crystal & space group & system & measured & functional & resistivity from phonons at 300 K (in the basal plane) [μΩ cm] & resistivity from phonons at 300 K (along c) [μΩ cm] & electron-phonon coupling constant λ & electrons' mean free path at 300 K [nm] \\
\hline
Hf₂CN & R3m, rhombohedral & - & - & DFT-PBEsol & 16.16 & 14.45 & 0.287 & 10.49 \\
TiHf₂C₃ & P3̄m1, trigonal & in the Ta₂TiC₃ lattice & - & DFT-PBEsol & 10.95 & 9.735 & 0.160 & 28.53 \\
NiAs-type palladium monoantimonide & - & +2% biaxial strain parallel to (0001) & - & DFT-PBEsol & 15.19 & 18.86 & 0.609 & 6.829 \\
B32 lithium aluminide & - & +3% [111] uniaxial strain, lateral dimensions fixed & unstrained LiAl (Fd-3m): resistivity = 21 μΩ cm (295 K); unstrained LiAl (NaTl type, Fd-3m): resistivity = 10 μΩ cm (approximate value) & DFT-PBEsol & 33.09 & 26.02 & 0.276 & 13.74 \\
AgAl3 & P-3m1 & - & - & DFT (r2SCAN) & 5.428 & 5.165 & 0.427 & 15.37 \\
β1-ZnNi & P4/mmm, tetragonal & - & - & DFT-PBEsol & 4.920 & 2.477 & 0.122 & 27.52 \\
gamma-molybdenum monocarbide & P6̄m2, hexagonal & - & MoC (hexagonal): resistivity = 50 μΩ cm; MoC (phase not stated): electron–phonon coupling constant = 0.67 & DFT-PBEsol & 7.234 & 8.542 & 0.174 & 23.25 \\
Ti₂CGa MAX phase & - & - & - & DFT-PBEsol & 9.998 & 46.33 & 0.175 & 12.56 \\